First-principles data

- V5O12 in C2: r2SCAN+U shear modulus 25.9 GPa, Young's modulus 65.9 GPa, Poisson ratio 0.27, density 3.13 g/cm³, hydrostatic bulk modulus 47.0 GPa, universal anisotropy index 0.82
- Cs2SiSe3 in C2/m: r2SCAN+rVV10 electron effective mass 1.40 m_e
- LaYMg6 in R-3m: r²SCAN mean Bader charge (La) 0.52 e, mean Bader charge (Y) 0.90 e, mean Bader charge (Mg) -0.24 e
- TiPtSn (100)/AgAlSe2 (101) heterojunction: r2SCAN+rVV10 with HSE06 band edges valence offset (film less substrate) 0.64 eV, conduction offset (film less substrate) -0.47 eV
- Ag2GaAlSe2S2 in C2: perturbation theory (r2SCAN) electronic permittivity, as AMSET was given it 6.3
- ordered zinc blende SiGe, He interstitial migration, q=0: r²SCAN migration barrier (in all three dimensions) 0.72 eV
- GaB4As3PSb in P1, at 6 gigapascals: GGA-PBEsol (remark: doubtful) electron effective mass 0.30 m_e
- Ni2Cu3In in P6/mmm: r²SCAN quadrupole coupling size (Cu) 27.0 MHz, highest NQR line (Cu) 15.1 MHz, field gradient Vzz (In) 21.8 ×10²¹ V/m², field gradient's asymmetry (In) 0.00, quadrupole coupling size (In) 406 MHz, highest NQR line (In) 67.7 MHz
- Y6In5Ga in Cmmm: r²SCAN field gradient Vzz (Ga) 0.43 ×10²¹ V/m², field gradient's asymmetry (Ga) 0.02, quadrupole coupling size (Ga) 1.76 MHz, highest NQR line (Ga) 0.880 MHz
- calcium indium sulfide in Cccm, H at an interstitial site: r2SCAN with HSE06 band edges (remark: further charges may be stable) transition level above valence band (+1/-1) 2.26 eV, transition level below conduction band (+1/-1) 0.85 eV
- Sc4Ru2RhSn in R-3m: r²SCAN states at the Fermi level 0.31 per eV per atom
- Cd4Te3S in Pmm2, N incorporated on the S sublattice, defect formation energy minimized over growth conditions: r2SCAN+rVV10 with HSE06 band edges formation energy with Fermi level in mid gap 2.61 eV
- Pd5AgGe in P4/mmm: r²SCAN formation energy -0.25 eV/atom
- CuNi3Se8 in C2/m: r²SCAN states at the Fermi level per eV per atom of its element (Cu 3d) 0.26, states at the Fermi level per eV per atom of its element (Ni 3d) 0.47, states at the Fermi level per eV per atom of its element (Se 4p) 0.41
- MnAlF5 in Cmcm, Cu substituting for Mn, 1 in 6: r2SCAN+rVV10 (remark: doubtful: it includes the strain energy of another functional's geometry) substitution energy 3.49 eV
- MnCoGe in P63/mmc, uniaxial [11-20] strain of -0.75%: HSE density of states within about 0.2 eV of the Fermi level 0.288 states/eV per atom, spin polarisation near the Fermi level -17.31 %, largest spin moment on one atom 3.960 μB [measured: MnCoGe (hexagonal Ni2In-type, P63/mmc): ordered moment = 2.4 μB (for Mn, NMR)]
- hexagonal nickel nitride, (11-21) facet, non-spin-polarized: r²SCAN work function 5.12 eV
- NiPt2F8 in C2/m: HSE sizes of the largest moments within atomic spheres (Ni) 1.75 μB, sizes of the largest moments within atomic spheres (Pt) 0.51 μB
- TaSi2 in C2/m, -3% uniaxial strain along [001], other dimensions held: r²SCAN mean distance to the nearest neighbour 2.556 Å, shortest distance from Si to its first shell of neighbours 2.495 Å, longest distance from Si to its first shell of neighbours 2.807 Å
- BaCuScS3 in Cmcm, temperature: 300 K: r²SCAN lattice thermal conductivity 3.1 W/(m K), isotopically pure lattice thermal conductivity 3.2 W/(m K), lattice thermal conductivity in 100 nm grains 2.3 W/(m K), lattice thermal diffusivity 1.8 mm²/s, isochoric heat capacity 1.79 MJ/(m³ K), heat capacity weighted anharmonic linewidth percent of frequency 2.2
- lithium ozonide in Imm2: r²SCAN mean phonon frequency (Li) 290 cm-1, mean phonon frequency (O) 429 cm-1
- silver(II) sulfate in P-1: r²SCAN bulk over shear modulus 1.87, longitudinal sound speed 3.56 km/s, transverse sound speed 1.99 km/s, mean sound speed 2.22 km/s, Debye temperature 276 K, minimum lattice thermal conductivity 0.73 W/(m K)
- LaNi4Al8 in I4/mmm: r²SCAN electrons per atom (filled shells, Al 3p) 2.3, band centre from the Fermi level (filled shells, Al 3p) -4.01 eV
- Ca3Al2Ge2 in Immm: r2SCAN + SOC (remark: The undoped crystal's own electrons and holes change the coefficient by 10 μV/K or more up to 10²¹ per cm³ at 300 K, up to 10²¹ at 600 K and up to 10²¹ at 900 K, and the second set's often at heavier doping and lower temperature too. Those values, of which some even have their sign reversed, hang on the overlap, and on giving electrons and holes the same relaxation time. r2SCAN can close a real gap. HSE06 gives these bands no gap) undoped conductivity over relaxation time (a, 300 K) 210 ×10¹⁸ per Ω m s, undoped conductivity over relaxation time (a, 600 K) 200 ×10¹⁸ per Ω m s, undoped conductivity over relaxation time (a, 900 K) 200 ×10¹⁸ per Ω m s, undoped conductivity over relaxation time (b, 300 K) 200 ×10¹⁸ per Ω m s, undoped conductivity over relaxation time (b, 600 K) 200 ×10¹⁸ per Ω m s, undoped conductivity over relaxation time (b, 900 K) 200 ×10¹⁸ per Ω m s